DFT results

When C14 HfFe2 in P63/mmc is calculated with r²SCAN, the total magnetic moment per atom is 1.23 μB/atom. As measured, HfFe2 (Fd-3m) has a saturation moment per atom of 1.12 μB (4.2 K, saturation magnetization).
When WGe2 in I4/mmm, no. 139 is calculated with r²SCAN, the a-axis length is 3.323 Å, the unit cell dimension c is 8.181 Å, the density is 12.10 g/cm3, the mean NN distance is 2.670 Å, the minimum distance from Ge to its nearest neighbors is 2.655 Å and the maximum first-shell Ge–neighbour separation r_max is 2.763 Å. Measurements on it find a = 3.32, c = 8.192 Å (β, C11b MoSi2-type, high-pressure synthesised phase) and a density of 12.1 g/cm³ (MoSi2 type, X-ray density, Ge-rich limit of homogeneity range, X-ray powder diffraction).